2H-CSi in #186, +0.8% (11-20) biaxial strain
functional: r²SCAN+D4
E_strained − E_unstrained: 2.203 meV/atom
mean in-plane stress (negative in compression): 4.601 GPa

fluorite-type H2Sc
functional: r2SCAN
r2SCAN resistivity of a square wire of width 8 nm at room temperature: 24.0 μΩ·cm

CoO in #136, transition: Néel
functional: r²SCAN linear response
θCW (linear response): -290 K
experimental value: CoO (Fm-3m): Curie-Weiss temperature -330 K (fcc magnetic ion lattice)

Ag2BaZn in #166
functional: r2SCAN
magnetic moment per atom: 0.00 Bohr magnetons per atom

ordered In0.5Al0.5P in #156
functional: r²SCAN+D4
softest optical mode frequency at q = 0 (negative if unstable): 79.81 cm^-1

Br2Cl6NaNb in #2
functional: derived from perturbation theory for the dielectric response (r²SCAN)
largest minus intermediate principal index of refraction: 0.412

B11K3Si3 in #8
functional: r²SCAN+rVV10
magnetic moment per atom: 0.00 Bohr magnetons per atom

Br3HK4 in #221
functional: PBEsol
mean electronic dielectric constant ε∞: 2.663
directionally averaged long-wavelength refractive index: 1.632
ne − no: 0.000

BrCs in #225, same cell size and shape as CsI
functional: GW (G0W0@PBE)
theoretical electronic band gap: 6.68 eV
experimental value: unstrained BrCs (CsCl type, Pm-3m): band gap 7.3 eV (mostly low-temperature values)

ORaTeZn in #63
functional: r2SCAN
electronic contribution to the dielectric constant: 5.85
lowest zone-center optical phonon frequency: 30 cm^-1
top of the phonon spectrum at Γ with the LO–TO correction applied: 561 cm^-1

cubic BaF2, pressurized to 4 GPa
functional: r2SCAN
average volume per atom: 18.8 Å³ per atom
experimental value: BaF2 (Fm-3m) at ambient pressure: volume 19.86 Å³/atom (diffraction)

H3KTa in #221
functional: r2SCAN
theoretical minimum direct band gap: 1.90 eV